First-principles data

Formula, Symmetry, System, Functional, Remark, Theoretical VBM–CBM gap [eV], measured
monoclinic PtTe₃, C2/m, -, r2SCAN+rVV10, -, 0.0, -
monoclinic HfTi₅C₆, C2/m, -, HSE06 hybrid DFT, -, 0.0, -
CrMnFeSi, F-43m, -, r2SCAN meta-GGA, -, 0.0, -
orthorhombic Fe₂Pt, Cmmm, on the lattice of Fe2Co, PBEsol+SOC, -, 0.0, -
monoclinic bismuth disulfide, C2/m, -, HSE06+D3(BJ), -, 1.6, "band gap = 1.1 eV (monoclinic high-pressure phase, powder, UV-Vis-NIR spectroscopy)"
triclinic C₈H₁₄F₂O₅, P1̄, -, HSE06 hybrid DFT, -, 7.6, -
trigonal AlInWO₆, P312, -1% biaxial strain in the (10-10) plane, WC, -, 2.3, -
orthorhombic Rb₂LiGaAs₂, Ibam, -, HSE06 hybrid DFT, -, 1.8, -
tetragonal Ir₂InPb, P4/mmm, on the lattice of Ir2InGa, HSE06 hybrid DFT, -, 0.0, -
orthorhombic tin monophosphide, Cmc2₁, -, HSE12s, -, 1.2, -
monoclinic calcium monoaluminate, P2₁/m, +2.4% uniaxial strain along [100], HSE06 hybrid DFT, -, 6.8, -
AgSb3, P4/mmm, -, HSEsol+SOC, -, 0.0, -
hexagonal molybdenum(IV) telluride, P6̄m2, -, HSE06 hybrid DFT, -, 1.3, MoTe2 (2H): band gap = 1.0 eV (indirect)
rhombohedral ordered Hg₀.₅Zn₀.₅Se₀.₇₅Te₀.₂₅, R3m, -, mTASK, -, 0.7, -
CoMoSeO6, P21212, -, HSE06 hybrid DFT, -, 3.8, -
tetragonal LiBTe₂, I4̄2d, -, G0W0 with spin-orbit coupling, -, 2.1, -
orthorhombic CaYAuSe₃, Cmcm, -, r2SCAN meta-GGA, -, 1.5, -
hexagonal HfAuAl, P6̄2m, -, HSE06 hybrid DFT, -, 0.0, -
RbLaP4O12, P21, -, r2SCAN meta-GGA, -, 5.8, -
triclinic BiCu₂InTe₄, P1, -, r2SCAN+rVV10, without spin-orbit coupling, 0.1, -
rhombohedral NaTi₂SbO₆, R3, -, r2SCAN meta-GGA, -, 2.6, -
orthorhombic tellurium disulfide, Pbcn, -, HSE06 hybrid DFT, -, 2.0, -
tetragonal TlAlSb₂, I4̄2d, -, HSE06+D3, -, 0.7, -
triclinic Rb₂₄Pb₇BiF₄₈, P1, -, r2SCAN meta-GGA, -, 0.7, -